First-principles data

## NaInO2 (sodium indate) in R-3m, No. 166
PET-OMAD-S (machine-learned potential) results
elastic constant C44: 42.06 GPa
Poisson's ratio (Hill average): 0.247
longitudinal speed of sound in a polycrystal: 5.473 km/s
transverse speed of sound in a polycrystal: 3.172 km/s
elastic Debye temperature: 451.9 K

## Cu2MnSn in Fm-3m
DFT (r2SCAN) results
net moment: 1.03 μB/atom
experiment: saturation moment per atom = 1.03 μB (L21, spontaneous magnetisation at 4.2 or 5 K)

## Ba2O5Os in P4/mmm, No. 123
DFT (r2SCAN) results
energy of formation: -2.21 eV/atom

## Nb6SbSn in Pm-3, No. 200
DFT (r2SCAN) results
energy of formation: -0.30 eV/atom

## Mo2O15Te2W in P1, No. 1, spin-restricted
DFT (r2SCAN) results
density: 5.89 g/cm³
cohesive energy: 4.93 eV/atom

## Sb2Te2S in R-3m
r2SCAN+D4 results
density: 5.84 g/cm³
energy above competing phases: 6 meV/atom

## CrHfO4Rb2 in P2/m, No. 10
DFT (r2SCAN) results
density: 6.20 g/cm³
energy above competing phases: 139 meV/atom
cohesive energy: 5.23 eV/atom

## AlNaS4Si in I222, No. 23
DFT (r2SCAN) results
volume: 23.4 Å³/atom

## CaCH in C2/m
r2SCAN+rVV10 results
density: 2.03 g/cm³
energy above competing phases: 74 meV/atom
cohesive energy: 4.48 eV/atom

## AlN (aluminum nitride), (0001) plane strained biaxially by +1.5%
MEAM (force field) results
volume: 10.6 Å³/atom
experiment: unstrained AlN (P63mc): volume = 10.43 Å³/atom (diffraction)

## As2Ir2K in I4/mmm, No. 139
DFT (r2SCAN) results
phonon-limited resistivity at 300 K: 29.9 μΩ cm

## zincblende aluminum phosphide in F-43m, No. 216, (001) plane strained biaxially by -1.2%
DFT (r2SCAN) results
energy relative to the unstrained cell: 2.652 meV/atom
mean in-plane stress, positive in tension: -1.735 GPa

## sillimanite (Al2O5Si) in Pnma, No. 62
hybrid DFT (HSE06) results
static permittivity: 7.0
experiment: static permittivity = 9.3 (sillimanite)

## AsBrSr2 in R-3m, No. 166
DFT (r2SCAN) results
computed Kane energy of the transition across the least direct gap: 2.29 eV
computed height of the onset of absorption above the band gap: 0.11 eV

## Cu2P2Th in P-3m1, No. 164, temperature: 300
Boltzmann equation in PET-MAD, on a structure that the potential relaxed and DFT didn't results
mean lattice thermal conductivity at 300 K by the Boltzmann equation in a learned potential: 4.70 W/(m K)
lattice thermal conductivity in its best direction at 300 K by the Boltzmann equation in a learned potential: 6.35 W/(m K)
lattice thermal conductivity in its worst direction at 300 K by the Boltzmann equation in a learned potential: 1.41 W/(m K)
ratio of the best direction's lattice thermal conductivity to the worst's at 300 K by the Boltzmann equation in a learned potential: 4.50
mean lattice thermal conductivity with one isotope of each element at 300 K by the Boltzmann equation in a learned potential: 4.73 W/(m K)
mean width of the phonons, as a share of their frequency, at 300 K by the Boltzmann equation in a learned potential: 2.1 %

## NaAcS2 in R-3m
hybrid DFT (HSE06) results
computed least direct gap: 3.96 eV

## BaHgSeTe in Cmc21, No. 36
vdW-DF-cx results
computed band gap: 0.76 eV

## ClF2P in Pnma, No. 62
r2SCAN+D4 results
density: 2.07 g/cm³
energy above competing phases: 51 meV/atom

## Cd(OH)Cl (cadmium hydroxychloride) in P63mc, No. 186
r2SCAN+rVV10 results
highest vibration at Γ, without the longitudinal shift: 3718 cm⁻¹
frequency of the strongest infrared line: 725 cm⁻¹
share of the strongest infrared line in the strength of all: 34 %
strength of the strongest infrared line: 451 km/mol per formula unit
strength per volume of all the infrared lines: 22.48 km/mol per Å³

## CuLaMg4 in P-62m, No. 189
DFT (r2SCAN) results
computed band gap: 0.00 eV

## CaHfO3 (calcium hafnate) in Pnma, No. 62
r2SCAN+rVV10 results
energy of formation: -3.64 eV/atom
experiment: formation enthalpy = -425.1 kcal/mol, or -3.687 eV/atom (298 K)

## IrPSe in P213, No. 198
DFT (r2SCAN) results
energy of formation: -0.74 eV/atom

## AlLi2 in Cmcm, No. 63
DFT (r2SCAN) results
volume: 16.6 Å³/atom

## CrN2Ta in P4/mmm, No. 123, (001) plane strained biaxially by +3%
DFT-LDA results
density of states within about 0.2 eV of the Fermi level: 0.477 states/eV per atom
mean Fermi velocity: 5.873 10⁵ m/s
spin polarisation near the Fermi level: 4.24 %
largest spin moment on one atom: 2.271 μB

## Hf5Re4Cu in P4/nmm
DFT (r2SCAN) results
density: 16.34 g/cm³
cohesive energy: 6.91 eV/atom
states at Fermi level: 0.66 per eV per atom

## BePtSc in Pnma, No. 62, spin-restricted
DFT (r2SCAN) results
density: 9.23 g/cm³
cohesive energy: 5.47 eV/atom
states at Fermi level: 0.489 per eV per atom

## kyanite-type Al2GeO5 in P-1
DFT (r2SCAN) results
density-of-states mass of the electrons: 0.43 mₑ
electron mass in the lightest direction: 0.43 mₑ
electron mass in the heaviest direction: 0.44 mₑ
electrons' distance to the next band at their edge: 1.91 eV
density-of-states mass of the holes: 4.87 mₑ
hole mass in the lightest direction: 1.57 mₑ

## AsCa3NaSi in R3m, No. 160, temperature: 300
Boltzmann equation in PET-MAD, on a structure that the potential relaxed and DFT didn't results
mean lattice thermal conductivity at 300 K by the Boltzmann equation in a learned potential: 3.84 W/(m K)
lattice thermal conductivity in its best direction at 300 K by the Boltzmann equation in a learned potential: 3.86 W/(m K)
lattice thermal conductivity in its worst direction at 300 K by the Boltzmann equation in a learned potential: 3.80 W/(m K)
ratio of the best direction's lattice thermal conductivity to the worst's at 300 K by the Boltzmann equation in a learned potential: 1.02
mean lattice thermal conductivity with one isotope of each element at 300 K by the Boltzmann equation in a learned potential: 3.87 W/(m K)
mean width of the phonons, as a share of their frequency, at 300 K by the Boltzmann equation in a learned potential: 1.9 %

## F2H2K2Mg in I4/mmm, No. 139
the Bethe-Salpeter equation (on r2SCAN's bands) results
binding energy of the lowest singlet exciton by the Bethe-Salpeter equation: 1.628 eV
height of the first bright exciton above the lowest singlet: 0.000 meV
total oscillator strength of the first bright exciton: 8.76 per nm³
best-polarised oscillator strength of the first bright exciton: 13.1 per nm³
height of the lowest singlet exciton above the lowest triplet: 760.1 meV

## GeI2La2 in R-3m, No. 166, temperature: 300, bands: hse06, carriers: holes, doping: 19
phonons at Γ and the response to a field (r2SCAN+rVV10) results
static permittivity, as AMSET was given it: 25.8
polar phonon's effective energy: 21 meV

## F4Li2Zn in R-3, No. 148
DFT (r2SCAN) results
net moment: 0.00 μB/atom

## C2TaTi in P-4m2, No. 115
DFT (r2SCAN) results
density of states within about 0.2 eV of the Fermi level: 0.329 states/eV per atom
mean Fermi velocity: 5.823 10⁵ m/s